Calculated properties

- triclinic nickel manganese platinum oxide NiMnPtO<sub>5</sub> [P-1]: r2SCAN+U volume 10 Å³ per atom
- triclinic rubidium thallium protactinium iodide Rb<sub>2</sub>TlPaI<sub>8</sub> [P-1]: r2SCAN+rVV10 volume 45 Å³ per atom
- orthorhombic CsBaPS<sub>4</sub> [Pnma]: r2SCAN+rVV10 volume 28 Å³ per atom
- tetragonal V-Ni compound V<sub>3</sub>Ni<sub>2</sub> [I4/mmm], +1% axial strain in the [001] direction: r2SCAN+rVV10 volume 12 Å³ per atom
- monoclinic KNaZnP<sub>2</sub>O<sub>7</sub> [P2<sub>1</sub>/c]: r2SCAN volume 14 Å³ per atom
- half-Heusler TiPdGe, under biaxial strain of +0.75% in the (110) plane: vdW-DF-C09 volume 17 Å³ per atom [lab value: unstrained TiPdGe (P-62m): volume = 15.52 Å³/atom (293 K, diffraction)]
- tetragonal In<sub>2</sub>GeTe [I-42d], under biaxial strain of -1.6% in the (001) plane: PET-MAD-S 1.6 (machine-learned potential) volume 32 Å³ per atom
- tetragonal Pt-Hg compound PtHg<sub>2</sub> [P4/mmm]: revPBE volume 24 Å³ per atom [lab value: volume = 21.33 Å³/atom (diffraction)]
- orthorhombic strontium bismuth oxide Sr<sub>2</sub>Bi<sub>2</sub>O<sub>7</sub> [Imma], -1.6% axial strain in the [001] direction: r2SCAN volume 15 Å³ per atom
- breathing pyrochlore LiInCr<sub>4</sub>S<sub>8</sub>: r2SCAN volume 19 Å³ per atom
- orthorhombic titanium nickel boride TiNiB [Cmcm]: r2SCAN volume 10 Å³ per atom
- Mg3In2Al [Cmmm]: r2SCAN volume 21 Å³ per atom
- rhombohedral W-Os compound W<sub>6</sub>Os<sub>7</sub> [R-3m]: PBEsol volume 15 Å³ per atom
- rhombohedral lanthanum yttrium bismuth oxide La<sub>6</sub>YBiO<sub>12</sub> [R-3]: r2SCAN+rVV10 volume 18 Å³ per atom
- NaGaWO5 [C2/c]: r2SCAN volume 13 Å³ per atom
- tetragonal Ti<sub>4</sub>Ni<sub>4</sub>In<sub>2</sub>BiSb [I-4], under biaxial strain of -0.5% in the (001) plane: HSE06 volume 17 Å³ per atom
- Zn2Cd3SSe4 [Imm2]: vdW-DF2 volume 29 Å³ per atom
- NaCa2AsO [P4/mmm]: r2SCAN volume 19 Å³ per atom
- monoclinic CdSbSe<sub>2</sub>I [C2/m]: SevenNet-0 (machine-learned potential) volume 32 Å³ per atom
- Na6Au2O [Fm-3m]: r2SCAN volume 22 Å³ per atom
- orthorhombic Cu-In-Bi compound Cu<sub>3</sub>In<sub>2</sub>Bi [Amm2], P = 10 GPa: r2SCAN volume 17 Å³ per atom
- rhombohedral silver rhodium bromide Ag<sub>6</sub>RhBr<sub>12</sub> [R-3]: r2SCAN+rVV10 volume 26 Å³ per atom
- orthorhombic lanthanum cobalt nitride LaCoN<sub>3</sub> [Cmmm]: r2SCAN volume 13 Å³ per atom
- La4AsP2Se [P2/m]: MACE-MPA-0 (machine-learned potential) volume 28 Å³ per atom